* T2-MgAl$_{2}$C$_{2}$ [P-3m1]: DFT (r2SCAN) entropy S at T = 298.15 K 68.45 J/(mol K)
* trigonal Ga$_{3}$As$_{2}$Sb [P3m1]: DFT (r2SCAN) entropy S at T = 298.15 K 205.92 J/(mol K)
* tetragonal AlB$_{2}$N$_{2}$P [I-4m2]: PET-OMAD-S (machine-learned potential) entropy S at T = 298.15 K 57.132 J/(mol K)
* 2H-GaSb: PET-OMAD-S (machine-learned potential) entropy S at T = 298.15 K 79.06 J/(mol K) [lab value: GaSb (zincblende, F-43m): standard entropy 75 J/(mol K) (298 K)]
* tetragonal Mg$_{3}$BN$_{3}$ [P4/mmm], under an applied pressure of 5 GPa: DFT (LDA) entropy S at T = 298.15 K 98.28 J/(mol K)
* tetragonal ordered Ca$_{0.25}$Sr$_{0.75}$S [P4/mmm]: DFT (r2SCAN) entropy S at T = 298.15 K 65.16 J/(mol K)
* tetragonal Au$_{2}$In [I4/mmm]: PET-OMAD-S (machine-learned potential) entropy S at T = 298.15 K 155.58 J/(mol K)
* hexagonal Hf$_{2}$S [P6$_{3}$/mmc]: DFT (PBEsol) entropy S at T = 298.15 K 99.30 J/(mol K)
* rhombohedral ordered Ge$_{0.75}$Sn$_{0.25}$ [R3m]: PET-OMAD-S (machine-learned potential) entropy S at T = 298.15 K 36.42 J/(mol K)
* trigonal Fe$_{3}$TiSi$_{2}$ [P-3m1]: DFT (PBEsol) (remark: doubtful: differences from other cells or methods may come from unequal k-meshes, smearings or other settings) entropy S at T = 298.15 K 113.88 J/(mol K)
* NbW3 [P4/mmm]: PET-OMAD-S (machine-learned potential) entropy S at T = 298.15 K 130.92 J/(mol K)
* rhombohedral ordered Ba$_{0.5}$Ca$_{0.5}$Te [R-3m]: DFT (r2SCAN) entropy S at T = 298.15 K 90.66 J/(mol K)
* hcp Ba [P63/mmc], started as hcp: DFT (PBEsol) entropy S at T = 298.15 K 62.42 J/(mol K) [lab value: Ba (bcc, Im-3m): standard entropy 62.8 J/(mol K) (298 K)]
* tetragonal B$_{2}$PAs [I-42d]: DFT (r2SCAN) entropy S at T = 298.15 K 49.88 J/(mol K)
* stishovite (SiO$_{2}$): DFT (PBEsol) entropy S at T = 298.15 K 25.263 J/(mol K) [lab value: standard entropy 24 J/(mol K) (polycrystal, 298.15 K, thermal relaxation calorimetry)]
* α-NaFeO2-type SrHfN2 [R-3m]: DFT (r2SCAN) entropy S at T = 298.15 K 92.48 J/(mol K)
* trigonal SrAg$_{2}$Se$_{2}$ [P-3m1]: DFT (r2SCAN) entropy S at T = 298.15 K 232.65 J/(mol K)
* tetragonal NbPt$_{2}$ [I4/mmm]: DFT (r2SCAN) entropy S at T = 298.15 K 123.42 J/(mol K)
* tetragonal NbPd [P4/mmm]: DFT (r2SCAN) entropy S at T = 298.15 K 69.20 J/(mol K)
* HfZrCB [P4/mmm]: DFT (r2SCAN) entropy S at T = 298.15 K 78.92 J/(mol K)
* CrSi2 [P6422]: DFT (PBEsol) entropy S at T = 298.15 K 52.14 J/(mol K) [lab value: standard entropy 58.6 J/(mol K) (298 K)]
* hexagonal NbS [P-6m2]: DFT (PBEsol) entropy S at T = 298.15 K 47.60 J/(mol K)
* wurtzite MgSe: DFT (r2SCAN) entropy S at T = 298.15 K 64.40 J/(mol K) [lab value: MgSe (phase not stated): standard entropy 62.8 J/(mol K) (298 K)]
* CuInSe2 [P3m1]: DFT (PBEsol) entropy S at T = 298.15 K 162.84 J/(mol K) [lab value: CuInSe2 (I-42d): standard entropy 158.2 J/(mol K) (298.15 K, adiabatic calorimetry)]